At the r2SCAN level, Sc6WO12 [#148] shows a specific heat at 300 K of 0.560 J/(g K).
At the HSE06 level, Cs5PmO4 [#59] (remark: 4f levels left out) shows a calculated least direct gap of 2.89 eV.
According to r²SCAN+rVV10, Na2Pa2PuSe6 [#12] has a magnetisation of 0.30 T and a spin polarisation at Fermi level of 100 %.
At the r2SCAN level, Y8NiSe3S4 [#166] shows a field gradient Vzz (Se) of 3.56 ×10²¹ V/m² and a field gradient's asymmetry (Se) of 0.65.
According to r²SCAN+rVV10, Tl4Dy3BiS8 [#166] (remark: 4f levels left out) has an energy above hull of 1 meV/atom, a density of 7.08 g/cm³ and a formation energy with spin-orbit coupling of -1.376 eV/atom.
According to r2SCAN, NaEuPd4 [#216] has a magnetisation of 0.70 T and a spin polarisation at Fermi level of 66 %.
In experiments on BaZrS3 (Pnma), the Young's modulus is 84.2 GPa (single crystal, nanoindentation). At the r2SCAN level, perovskite barium zirconium sulfide shows a shear modulus of 36 GPa and a Young's modulus of 94 GPa.
At the r2SCAN level, ordered In0.8Al0.2P [#82] (remark: without LO-TO splitting) shows a highest zone-center phonon of 410 cm⁻¹.
According to r²SCAN+rVV10 shifted to the HSE06 gap, SrCa2Te3 [#71] has a refractive index at 589 nm (along a) of 2.57, a refractive index at 589 nm (along b) of 2.56 and a refractive index at 589 nm (along c) of 2.57.
According to r2SCAN, CaCu2Al3 [#191] has an interband ε2 (3 eV) of 13 and an interband ε2 (5 eV) of 6.4.
At the r2SCAN level, ordered CaMg0.5Zn0.5 [#123] (remark: metallic, and in good metals electrons carry most of the heat) shows a bulk over shear modulus of 1.62, a longitudinal sound speed of 4.65 km/s, a transverse sound speed of 2.71 km/s, a mean sound speed of 3.00 km/s, a Debye temperature of 296 K and a minimum lattice thermal conductivity of 0.61 W/(m K).
At the r2SCAN level, ErAu3Al7 [R-3c] shows a plasma frequency of 3.54 eV, a rms Fermi velocity of 6.93 ×10⁵ m/s, a resistivity times mean free path of 28.6 ×10⁻¹⁶ Ω m², a lowest plasma frequency of 2.13 eV, a highest plasma frequency of 4.07 eV and a resistivity times mean free path along best axis of 22.4 ×10⁻¹⁶ Ω m².
According to r2SCAN, Ca10(PO4)6Te [#147] has an elastic constant (C15) of -5.0 GPa.
At the r2SCAN level, SrIn6 [P4/nbm] shows a shear modulus of 15.5 GPa, a Young's modulus of 41.0 GPa, a Poisson ratio of 0.32, a density of 6.50 g/cm³, a hydrostatic bulk modulus of 38.4 GPa and a universal anisotropy index of 2.7.
According to TM, ordered Fr2Se0.5S2.5 [#8] has a formation energy of -0.91 eV per atom.
At the r2SCAN level, MnAuGa [#194] shows a shear modulus of 38 GPa and a Young's modulus of 101 GPa.